r2SCAN meta-GGA predicts that Si10 Ta1 V2 W2 (P6₂22, no. 180) has an intermediate-to-maximum principal plasma frequency ratio of 1, a solar absorptivity of a planar surface of 51 %, a visible light transmission (VLT) at 200 nm film thickness of 0.00 %, a −ε′/ε″ (555 nm) of 0.00, a R at 555 nm of 52 % and a polarization-dependent reflectance difference (555 nm) of 5 points.
r2SCAN+U predicts that ramsayite (Na₂Ti₂Si₂O₉) has a mean atomic volume of 11 A^3/atom. In the lab, it shows a volume of 11.01 Å³/atom (diffraction).
r2SCAN meta-GGA predicts that Eu2 F1 K1 O10 Si4 (P2₁/c, no. 14) has an electric field gradient V_zz at K of -0.86 ×10²¹ V/m², an EFG asymmetry (K) of 0.25, a size of the K NMR quadrupolar coupling C_Q of 1.25 MHz, a K NQR frequency ν_NQR (highest line) of 0.631 MHz, an electric field gradient V_zz at F of -1.86 ×10²¹ V/m² and an EFG asymmetry (F) of 0.32.
r2SCAN meta-GGA predicts that Re1 W9 (R3̄m, no. 166) has a ρ_calc of 19.36 g/cm³, a decomposition energy (negative if stable) of 16 meV atom⁻¹, an E_coh per atom of 7.91 eV per atom and a DOS(E_F) of 0.52 per eV per atom.
TASK gives As1 Cs2 Rb1 (Fm3̄m, no. 225) a CBM effective mass of 0.50 m_0.
r2SCAN shifted to the HSE06 gap+SOC predicts that B1 Br2 Cs1 F4 Pb1 (P4̄m2, no. 115) has a direct absorption onset at α = 1 μm⁻¹ of 2.88 eV, a theoretical absorption threshold measured from the band-gap energy of 0.16 eV, a direct absorption onset at α = 10 μm⁻¹ of 2.94 eV, an optical absorption coefficient for vertical transitions at a wavelength of 589 nm of 0.00 per μm and a η_max of an ideal 0.5 μm thick solar cell (direct transitions only) of 5.6 %.
r2SCAN+rVV10 gives C₁₀H₁₅N₃O₅ (P2₁, no. 4) a mean Bader atomic volume of carbon of 7.0 Å³, a mean Bader atomic volume of hydrogen of 4.9 Å³, a mean Bader atomic volume of oxygen of 15.6 Å³ and a mean Bader atomic volume of nitrogen of 14.4 Å³.
r2SCAN meta-GGA gives neutral V_Rh in Ge2 Rh1 Y1 (Immm, no. 71) (rhodium chemical potential at its upper limit) an unrelaxed defect formation energy of 2.77 eV and a change in total magnetic moment of 0.0 μB.
r2SCAN, harmonic gives Nb2NiSi2 (Immm) a highest r2SCAN phonon frequency of 497 1/cm, a lowest phonon frequency at cell-doubling wave vectors from r2SCAN (negative values denote imaginary modes) of 128 1/cm, an ω_upper/ω_lower of the lowest phonon gap (r2SCAN, 1 if none) of 1.19 and a harmonic ρc_v(298 K) from r2SCAN of 2.511 MJ/(m³·K).
r2SCAN meta-GGA predicts that In1 Ir2 La5 (I4/mcm, no. 140) has a mean atomic volume of 30 A^3/atom.
LDA (VWN) predicts that Mg3 S1 Se2 Sn1 Te1 (Cm, no. 8) has a theoretical E_g of 0.5 eV.
r2SCAN meta-GGA gives Ca1 Hf1 Mg14 (P4/mmm, no. 123) a free-carrier plasma energy without interband screening of 4.14 eV, a lowest bulk plasmon energy of 11.11 eV, a −ε′/ε″ (633 nm) of 1.1, a solar absorptance α_s (opaque) of 22 %, a light transmittance τ_v of a 10 nm layer of 21 % and a hyperbolic spectral bandwidth Δ(ħω) of 0.00 eV.
r2SCAN with HSE06 band edges gives Li on Mg's site in BaMg3(CO3)4 (R32) (in the growth that favours it most) (remark: further charges may be stable) a formation energy (charge 0, Fermi level at VBM) of 0.57 eV and a formation energy (charge -1, Fermi level at VBM) of 2.54 eV.
r2SCAN meta-GGA predicts that Mo1 Ni4 Pt1 (F4̄3m, no. 216) has a D(E) averaged from about 0.4 eV below to about 0.4 eV above E_F of 0.960 states/eV per atom.
r2SCAN meta-GGA gives Rb3PtH5 (P4/mbm) an rms vibrational amplitude of rubidium along a single axis at T = 0 K of 0.061 angstrom, an rms vibrational amplitude of platinum along a single axis at T = 0 K of 0.042 angstrom and an rms vibrational amplitude of hydrogen along a single axis at T = 0 K of 0.166 angstrom.
r2SCAN+DMFT at 600 K with a fixed double counting predicts that Ge6 La1 Mn6 (Cmmm, no. 65) has a magnetic-ion share of the DMFT DOS at the gap edge where that share is smaller (0 if gapless or if a wide band sets the gap) of 0.00 % and a mean long-time local moment on manganese in dynamical mean-field theory of 2.62 μB.
r2SCAN+rVV10 gives Bi4 In2 Ra3 (C2/m, no. 12) a product of resistivity and electron mean free path along the least favourable axis of 316 ×10⁻¹⁶ Ω m².
r2SCAN meta-GGA predicts that Li1 Na2 O4 Rh1 (P2/m, no. 10) has a DOS effective mass m_d* of the conduction band of 15 m_0, a conduction band effective density of states N_c at room temperature of 1.5e+21 cm^-3, an energy difference from the first conduction band to the next with the same spin of 0.00 eV, a m_h of 2.5 m_0, a hole DOS effective mass of 6.8 m_0 and a N_v at room temperature of 4.4e+20 cm^-3.
DFT (PBEsol) gives manganese disilicide (P4/mmm, no. 123) a ρ_calc of 4.738 g/cm³, an average distance from each atom to its closest neighbor of 2.330 angstrom, a unit cell dimension a of 3.828 angstrom, a c-axis lattice parameter of 2.657 angstrom and an average distance from the Si site to its 10 nearest neighbors of 2.546 angstrom. As measured, MnSi2 (phase not stated) has a density of 5.24 g/cm³ (286 K).
r2SCAN meta-GGA gives Ga1 Mg14 Sb1 (P6̄m2, no. 187) a real part of the dielectric function at 633 nm of -32 and an optical dielectric constant (imaginary part, 633 nm) of 20.
r2SCAN meta-GGA gives Au10 Bi1 Sr1 (Pmmm, no. 47) an Im ε_inter at ħω = 0.5 eV of 58, an Im ε_inter at ħω = 0.75 eV of 54, an Im ε_inter at ħω = 1 eV of 50, an Im ε_inter at ħω = 1.25 eV of 32, an Im ε_inter at ħω = 1.5 eV of 25 and an Im ε_inter at ħω = 2 eV of 14.
r2SCAN shifted to the HSE06 gap predicts that Mg4 N12 O1 P6 (I4̄3m, no. 217) has a long-wavelength refractive index of 1.88, a high-frequency relative permittivity of 3.53, a refractive index at 589 nm of 1.90, an Abbe's number of 50, a direct absorption onset at α = 1 μm⁻¹ of 6.01 eV and a theoretical absorption threshold measured from the band-gap energy of 0.71 eV.
HSE06 hybrid DFT predicts that Al4 Am3 La1 O12 (C2, no. 5) has a theoretical E_g of 2.7 eV.
r2SCAN meta-GGA predicts that Nd3 Pd6 Sb5 (Pmmn, no. 59) has a 5d orbital population per Nd atom (occupied states) of 2.2, a Nd 5d-band center vs. E_F (occupied states) of -2.47 eV, a 4d orbital population per Pd atom (occupied states) of 9.4, a Pd 4d-band center vs. E_F (occupied states) of -3.23 eV, a 5s orbital population per Sb atom (occupied states) of 1.5 and a Sb 5s-band center vs. E_F (occupied states) of -9.98 eV.
HSE06 hybrid DFT predicts that F8 In1 Li2 Ni1 (Cmmm, no. 65) (at 6 GPa) has a unit cell dimension a of 6.354 angstrom, a b of 6.345 angstrom, a c-axis lattice parameter of 6.203 angstrom, a ρ_calc of 4.507 g/cm³, an average distance from each atom to its closest neighbor of 1.886 angstrom and a distance from nickel to the closest atom in its first coordination shell of 1.764 angstrom.
r2SCAN+SOC gives electrons in Bi2Hg3S2Cl8 (C2/m) a Seebeck coefficient S at T = 600 K and doping concentration 1e+18 cm⁻³ of -694 μV K⁻¹, a Seebeck coefficient S at T = 600 K and doping concentration 1e+19 cm⁻³ of -496 μV K⁻¹, a Seebeck coefficient S at T = 600 K and doping concentration 1e+20 cm⁻³ of -298 μV K⁻¹ and a Seebeck coefficient S at T = 600 K and doping concentration 1e+21 cm⁻³ of -97 μV K⁻¹.
r2SCAN+rVV10 gives rock-salt LaP (Fm-3m) a shear modulus G of 49 GPa and a tensile modulus of 121 GPa.
r2SCAN+U gives lanthanum cobaltite (P1̄, no. 2) a heat of formation of -2.5 eV per atom. When LaCoO3 (R-3c) is measured, the formation enthalpy is -2.554 eV/atom (powder, 298.15 K, acid solution calorimetry).
r2SCAN with HSE06 band edges predicts that Ti on Nb's site in Sc11Nb3O24 (P1) (site 1a at 0.1 0.58 0.29) (remark: further charges may be stable) has a charge-state transition level (1+/2+) referenced to the VBM of 0.82 eV, a charge-state transition level (1+/2+) under the CBM of 3.98 eV, a charge-state transition level (1-/1+) referenced to the VBM of 0.89 eV and a charge-state transition level (1-/1+) under the CBM of 3.91 eV.
r2SCAN+rVV10 predicts that Fe1 Te8 Ti4 (C2/m, no. 12) has an elastic tensor component C44 of 34.8 GPa, an elastic tensor component C55 of 34.8 GPa, an elastic tensor component C66 of 35.8 GPa, an elastic tensor component C15 of -0.2 GPa, an elastic tensor component C25 of -8.7 GPa and an elastic tensor component C35 of 6.9 GPa.
r2SCAN meta-GGA gives Ga1 Pd4 Sn2 (P1, no. 1) a 4d orbital population per Pd atom (occupied states) of 9.3, a Pd 4d-band center vs. E_F (occupied states) of -3.37 eV, a 4s orbital population per Ga atom (occupied states) of 1.2, a Ga 4s-band center vs. E_F (occupied states) of -7.01 eV, a 4p orbital population per Ga atom (occupied states) of 2.1 and a Ga 4p-band center vs. E_F (occupied states) of -3.81 eV.
r2SCAN with HSE06 band edges predicts that S vacancy in 15R-ZnS (R3m) (site 3a at 0 0 0.58) has a PL FWHM (300 K, hole capture, initial charge +1) of 0.59 eV.